DFT results

- Na₃LiRu₂O₆ in C2/m: r2SCAN Ru quadrupolar coupling magnitude 111 MHz, max. NQR freq. (Ru) 33.4 MHz
- LaIrInGa4 in P4/mmm: r2SCAN In quadrupolar coupling magnitude 111 MHz, max. NQR freq. (In) 18.4 MHz, main component Vzz of the EFG tensor at Ga 15.5 ×10²¹ V/m², ηQ(Ga) 0.31, Ga quadrupolar coupling magnitude 64.0 MHz, max. NQR freq. (Ga) 32.5 MHz
- K₃Na₃CdCl₈ in R-3m: r2SCAN+rVV10 Na quadrupolar coupling magnitude 0.677 MHz, max. NQR freq. (Na) 0.341 MHz, main component Vzz of the EFG tensor at Cd 1.23 ×10²¹ V/m², ηQ(Cd) 0.00
- LaMgIn2Al in I-4m2: r2SCAN Mg quadrupolar coupling magnitude 4.99 MHz, max. NQR freq. (Mg) 1.50 MHz, main component Vzz of the EFG tensor at In -5.42 ×10²¹ V/m², ηQ(In) 0.47, In quadrupolar coupling magnitude 101 MHz, max. NQR freq. (In) 16.6 MHz
- RuAsPo in P2₁/c: r2SCAN As quadrupolar coupling magnitude 140 MHz, max. NQR freq. (As) 78.2 MHz, main component Vzz of the EFG tensor at Po 26.7 ×10²¹ V/m², ηQ(Po) 0.36
- CsGd(NH₂)₄ in Cc: r2SCAN Gd quadrupolar coupling magnitude 136 MHz, max. NQR freq. (Gd) 76.9 MHz
- InTiTe₂ in P-3m1: r2SCAN+rVV10 Ti quadrupolar coupling magnitude 9.55 MHz, max. NQR freq. (Ti) 2.05 MHz, main component Vzz of the EFG tensor at Te 6.34 ×10²¹ V/m², ηQ(Te) 0.00
- K₂InPuCl₆ in P2₁/c: r2SCAN+U In quadrupolar coupling magnitude 31.3 MHz, max. NQR freq. (In) 5.05 MHz
- Ba₃Sr₂Pd₂ in C2/m: r2SCAN Pd quadrupolar coupling magnitude 48.5 MHz, max. NQR freq. (Pd) 13.4 MHz
- TiMo₂Te₆ in C2/m: r2SCAN+rVV10 Mo quadrupolar coupling magnitude 4.43 MHz, max. NQR freq. (Mo) 1.30 MHz
- Ti₃AlN in Cmcm: r2SCAN N quadrupolar coupling magnitude 0.376 MHz, max. NQR freq. (N) 0.323 MHz
- AlB2-type chromium diboride: r2SCAN B quadrupolar coupling magnitude 0.545 MHz, max. NQR freq. (B) 0.273 MHz [measured: quadrupole coupling 0.57 MHz (for B, for ¹¹B, at room temperature, by nuclear magnetic resonance, on a powder)]
- HfTiNb₂C₄ in P2/m: r2SCAN Ti quadrupolar coupling magnitude 4.83 MHz, max. NQR freq. (Ti) 0.944 MHz
- GeAs₃ in R-3m: r2SCAN+rVV10 As quadrupolar coupling magnitude 50.0 MHz, max. NQR freq. (As) 27.9 MHz
- K₂Po(OH)₆ in R-3: r2SCAN H quadrupolar coupling magnitude 0.241 MHz, max. NQR freq. (H) 0.183 MHz
- Na2CuF4 in P21/c: r2SCAN+U Cu quadrupolar coupling magnitude 114 MHz, max. NQR freq. (Cu) 57.4 MHz
- SrCuAgGe₂ in I-4m2: r2SCAN Cu quadrupolar coupling magnitude 0.602 MHz, max. NQR freq. (Cu) 0.301 MHz, main component Vzz of the EFG tensor at Ag -0.26 ×10²¹ V/m², ηQ(Ag) 0.00, main component Vzz of the EFG tensor at Ge 4.85 ×10²¹ V/m², ηQ(Ge) 0.16
- Ca₂MnRh₃As₄ in P-4m2: r2SCAN Mn quadrupolar coupling magnitude 10.2 MHz, max. NQR freq. (Mn) 2.80 MHz
- B19 Ti₂NiCu in Pmm2: r2SCAN Cu quadrupolar coupling magnitude 3.51 MHz, max. NQR freq. (Cu) 1.92 MHz
- Hf₃ZrMn₂ in P4/mmm: r2SCAN Mn quadrupolar coupling magnitude 12.3 MHz, max. NQR freq. (Mn) 3.69 MHz
- MnScInS₃ in Pnma: r2SCAN Sc quadrupolar coupling magnitude 3.65 MHz, max. NQR freq. (Sc) 0.759 MHz, main component Vzz of the EFG tensor at In -14.7 ×10²¹ V/m², ηQ(In) 0.93, In quadrupolar coupling magnitude 274 MHz, max. NQR freq. (In) 42.4 MHz
- Sc2NiCu in P4/mmm: r2SCAN Ni quadrupolar coupling magnitude 0.452 MHz, max. NQR freq. (Ni) 0.226 MHz, main component Vzz of the EFG tensor at Cu -0.14 ×10²¹ V/m², ηQ(Cu) 0.00, Cu quadrupolar coupling magnitude 0.738 MHz, max. NQR freq. (Cu) 0.369 MHz
- Y₄Pd₂Cu in R-3m: r2SCAN Cu quadrupolar coupling magnitude 2.03 MHz, max. NQR freq. (Cu) 1.02 MHz
- EuMnOSe in Cmc2₁: r2SCAN Mn quadrupolar coupling magnitude 65.5 MHz, max. NQR freq. (Mn) 19.3 MHz, main component Vzz of the EFG tensor at O 2.96 ×10²¹ V/m², ηQ(O) 0.47, O quadrupolar coupling magnitude 1.83 MHz, max. NQR freq. (O) 0.528 MHz
- NaBiZnTe₃ in P2₁/m: r2SCAN+rVV10 Bi quadrupolar coupling magnitude 68.8 MHz, max. NQR freq. (Bi) 10.8 MHz, main component Vzz of the EFG tensor at Zn -1.69 ×10²¹ V/m², ηQ(Zn) 0.35, Zn quadrupolar coupling magnitude 4.98 MHz, max. NQR freq. (Zn) 1.46 MHz
- ZrGeF₆ in P2/c: r2SCAN+rVV10 Ge quadrupolar coupling magnitude 62.3 MHz, max. NQR freq. (Ge) 10.2 MHz
- CrCoNi₃ in P2₁/m: r2SCAN Co quadrupolar coupling magnitude 22.7 MHz, max. NQR freq. (Co) 4.44 MHz
- InTiS₂ in C2/m: r2SCAN Ti quadrupolar coupling magnitude 12.0 MHz, max. NQR freq. (Ti) 2.56 MHz, main component Vzz of the EFG tensor at S 1.12 ×10²¹ V/m², ηQ(S) 0.81, S quadrupolar coupling magnitude 1.87 MHz, max. NQR freq. (S) 1.03 MHz
- NbCuGa in I4/mmm: r2SCAN Cu quadrupolar coupling magnitude 10.6 MHz, max. NQR freq. (Cu) 5.37 MHz, main component Vzz of the EFG tensor at Ga 1.36 ×10²¹ V/m², ηQ(Ga) 0.00, Ga quadrupolar coupling magnitude 5.62 MHz, max. NQR freq. (Ga) 2.81 MHz
- MnNi₃Ga₂ in P4/mmm: r2SCAN Ga quadrupolar coupling magnitude 5.33 MHz, max. NQR freq. (Ga) 2.66 MHz
- indium tantalate (InTaO₄) in I4₁md: r2SCAN Ta quadrupolar coupling magnitude 1159 MHz, max. NQR freq. (Ta) 226 MHz
- CuAuAl in Ama2: r2SCAN Al quadrupolar coupling magnitude 2.18 MHz, max. NQR freq. (Al) 0.624 MHz